## BaSrCoF6 in P-31c
r²SCAN+U results
avg. Bader charge (Ba): 1.75 e
avg. Bader charge (Sr): 1.71 e
avg. Bader charge (Co): 1.54 e
avg. Bader charge (F): -0.83 e

## B2 VRu in Pm-3m
PET-OMat-S (machine-learned potential) results
average volume per atom: 13.6 Å3/atom
experiment: volume 13.50 Å³/atom (diffraction)

## Y2BiO2 in Cmce, temperature: 300, bands: hse06
derived from Boltzmann transport at a constant relaxation time (r²SCAN's bands fitted to HSE06's, with spin-orbit coupling), and from Boltzmann transport with scattering in proportion to the density of states (r²SCAN's bands fitted to HSE06's, with spin-orbit coupling) results
undoped Seebeck coefficient at room temperature on which both scattering models agree: 16 μV/K

## rhombohedral BaNi2Ga in R-3m
DFT (r2SCAN) results
T_c (μ* = 0.10): 0.00 K
T_c (μ* = 0.16): 0.00 K

## Rh4NiCu5 in P3m1, -0.5% biaxial strain in the (0001) plane
hybrid DFT (HSE06) results
magnetization M: 0.21 μB per atom

## monoclinic Mg3Zn3S2Te3Se in Cm, +2% uniaxial strain along [010]
DFT-PBEsol results
E_strained − E_unstrained: 1.747 meV/atom
uniaxial stress (tension positive): 1.066 GPa

## P-4m2 Si3Ge(112) [diamond structure (110)] on F-43m BP(110)
r²SCAN+rVV10 results
work of separation: 2.56 J m-2
minimum interfacial distance: 1.99 Å
interfacial dipole energy: -0.59 eV

## CuNiF2 in R-3m
r²SCAN+U+rVV10 results
C_abs/V of a small sphere in water (400–700 nm): 44 μm²/μm³
C_abs/V of a small sphere in water (700–1350 nm): 16 μm²/μm³

## monoclinic C14H12BrNO2 in Pc
r²SCAN+rVV10 results
H–O nearest-neighbor distance: 1.01 Å
C–H nearest-neighbor distance: 1.08 Å
C–N nearest-neighbor distance: 1.30 Å
C–O nearest-neighbor distance: 1.34 Å
nearest-neighbour C–C distance: 1.38 Å
C–Br nearest-neighbor distance: 1.91 Å

## tetragonal InGa2Te4 in P-42m
r²SCAN+rVV10 results
electronic density of states N(E_F) with SO coupling: 0.37 per eV per atom

## Sc6CoZn3 in P21/m
DFT (r2SCAN) results
heat of formation: -0.27 eV atom⁻¹

## tetragonal Y2AuIn8 in P4/mmm, neutral carbon interstitial defect, 33-atom cell, from the pure elements
DFT-PBEsol results
formation energy E_f: 2.19 eV

## triclinic C13H9ClO2 in P-1
r²SCAN+rVV10 results
E(VB) − E(VB−1): 0.00 eV

## tetragonal Mn2SiTe4 in P-4m2
hybrid DFT (HSE06) results
computed direct band gap: 1.06 eV
computed band-gap energy (incl. SOC): 0.92 eV

## tetragonal Au4In2SnBi3Sb2 in I-42m
r²SCAN+SOC results
mean density of states in a window of roughly ±0.4 eV centred on E_F: 0.402 states/eV per atom
enthalpy of mixing ΔH_mix from the P-4m2 end members Au2InSn2Sb and Au2InBi2Sb: -5.326 meV/atom

## monoclinic ordered CdTe0.2S0.8 in Cm
hybrid DFT (HSE06) results
heat of formation: -0.71 eV atom⁻¹

## ZrIr2In7 in I4/mmm
DFT (r2SCAN) results
density of states at the Fermi level: 0.30 per eV per atom

## MoTeS in R3m
r²SCAN with spin–orbit coupling results
valence-band spin splitting: 0.00 meV
spin-splitting energy ΔE (CB): 33 meV

## AlB4NP4 in R3m, at 10 GPa
PET-OMat-S (machine-learned potential) results
average volume per atom: 11.1 Å3/atom

## triclinic C13H11NO5 in P-1
r²SCAN+rVV10 results
density-of-states mass of conduction electrons: 8.3 m_0
effective density of states at the conduction band edge at room temperature: 6e+20 per cm³
E_CB2 − E_CB1: 0.03 eV
m_h: 5.4 m_0
effective hole mass for density of states calculations: 5.7 m_0
300 K effective density of valence-band states N_V: 3.4e+20 per cm³

## monoclinic gallium orthoniobate (GaNbO4) in C2/m
DFT (r2SCAN) results
specific heat capacity at room temperature: 0.494 J/g·K

## monoclinic Bi6CoO8(SO4)2 in C2
r²SCAN+U results
stiffness matrix element C44: 28.8 GPa
stiffness matrix element C55: 35.6 GPa
stiffness matrix element C66: 19.2 GPa
stiffness matrix element C15: 3.0 GPa
stiffness matrix element C25: -2.7 GPa
stiffness matrix element C35: -1.7 GPa

## Fe3AgN in Pm-3m
DFT (r2SCAN) results
avg. Bader charge (Fe): 0.69 e
avg. Bader charge (Ag): -0.50 e
avg. Bader charge (N): -1.58 e

## SbF3 in Ama2, at 1 GPa
r²SCAN+D3(BJ) results
lowest optical phonon frequency at Γ (imaginary shown as negative): 61.71 cm⁻¹